Simulation summary

compound	space group	case	measured	method	remark	result
S1 Se3 Sn2 Zn2	R3m, no. 160	-	-	GW (G0W0 from r2SCAN)	-	computed min. direct gap 1.461 eV
Hf1 S1 Se5 Sn2	P3m1, no. 156	-	-	HISS	-	computed min. direct gap 1.880 eV; hole eff. mass (directional harmonic avg.) 0.507 m0
Ge3SbO4F3	R3	on the lattice of Ge3PO4F3	-	HSE06	-	computed min. direct gap 3.916 eV
In1 N3 Sc2	Immm, no. 71	+1.6% biaxial strain in the (010) plane, other dimensions held	-	GGA-PBEsol	-	computed min. direct gap 1.495 eV
C1 Cd1 N2	R3̄m, no. 166	+1% biaxial strain in the (0001) plane, other dimensions held	-	evGW0@r2SCAN	-	computed min. direct gap 4.019 eV
Ge2 Pb2 S1 Se1 Te2	Pm, no. 6	-	-	GGA-PBEsol	-	computed min. direct gap 0.412 eV
Zn4SSeTe2	P3m1	-	-	DD-r2SCANH	-	computed min. direct gap 1.749 eV
SnGeSi4N8	Pm	+1% uniaxial strain along [100]	-	r²SCAN	-	computed min. direct gap 3.360 eV
CH6BF4N3	R3m	-	optical gap = 6.42 eV (UV transmission cut-off edge)	LDA	-	computed min. direct gap 5.859 eV
In1 N6 Sc4 Y1	P3̄m1, no. 164	-	-	GGA-PBEsol	-	computed min. direct gap 1.112 eV
Ca2 O7 Sb2	C2/m, no. 12	-	-	HSE06	-	computed min. direct gap 4.531 eV
AlBAs2	P-4m2	+1.6% uniaxial strain along [001], other dimensions held	-	HSE06	-	computed min. direct gap 1.515 eV
Cu4 Te4 Ti1	I4̄2m, no. 121	at 4 GPa	-	HSE06	-	computed min. direct gap 1.841 eV
B1 F1 Se1	Amm2, no. 38	on the lattice of BSF	-	mBJ	-	computed min. direct gap 3.751 eV
Ge2 Pb1 Se2 Te1	P3m1, no. 156	-	-	r²SCAN	-	computed min. direct gap 0.796 eV
ordered GaP₀.₇₅Sb₀.₂₅	Amm2, no. 38	-	-	HSE06	-	computed min. direct gap 0.830 eV
Ba1 K1 P1	F4̄3m, no. 216	+2.4% biaxial strain in the (110) plane	-	HSE06	-	computed min. direct gap 1.945 eV; hole eff. mass (directional harmonic avg.) 1.271 m0; elastic strain energy 5.596 meV per atom; average in-plane normal stress (+ tensile, − compressive) 1.026 GPa
2H-SnS2	P-3m1	+1.6% uniaxial strain along [11-20]	unstrained SnS2 (P-3m1): smallest direct gap = 2.88 eV (optical measurement)	vdW-DF2	-	computed min. direct gap 0.370 eV
Ag2 As1 Li1 Se4	I4̄, no. 82	-	-	HSE06	-	computed min. direct gap 1.433 eV; hole eff. mass (directional harmonic avg.) 0.483 m0
K1 N2 P1	Fd3̄m, no. 227	-	-	TASK	-	computed min. direct gap 4.788 eV
Sc3InN4	Pm-3m	-2% uniaxial strain along [111]	-	HSE06	-	computed min. direct gap 1.648 eV
Li3 O4 V1	C2/m, no. 12	on the lattice of Li3NbO4	unstrained Li3 O4 V1 (Pmn21): optical gap = 3.87 eV (single crystal, UV-visible transmission edge)	GW (G0W0 from r2SCAN)	-	computed min. direct gap 2.675 eV
F	I4/m	-	-	HSE06+D3(BJ)	-	computed min. direct gap 6.976 eV
Au1 Cu1 O1	P2₁/m, no. 11	-	-	HSEsol	-	computed min. direct gap 1.442 eV
Be2 Hg1 Se5 Zn2	R3m, no. 160	-	-	GGA-PBEsol	-	computed min. direct gap 0.610 eV
HfSn2PtS8	C2/m	+3% biaxial strain in the (100) plane	-	DD-r2SCANH+SOC	-	computed min. direct gap 1.983 eV
(101̄0)-oriented Ir1 Na1 S2 surface	P3̄m1, no. 164	9.4 Å film	-	HSE06	-	computed min. direct gap 0.872 eV
AlBN2	P-4m2	+1% biaxial strain in the (001) plane	-	mTASK	-	computed min. direct gap 4.411 eV
ordered InAs₀.₂Sb₀.₈	I4̄m2, no. 119	-	-	r2SCAN0	-	computed min. direct gap 0.694 eV
Ta2Nb2AsN3	Pmm2	-	-	BEEF-vdW	doubtful: the gap is so narrow that the bands may be crossed or inverted	computed min. direct gap 0.450 eV
Ga1 Ge2 Sb1	I4̄2d, no. 122	-	-	HSE06	doubtful	computed min. direct gap 0.258 eV
Ge1 N2 O1 Si1	Cc, no. 9	on the lattice of TiSiN2O	-	SCAN0	-	computed min. direct gap 5.568 eV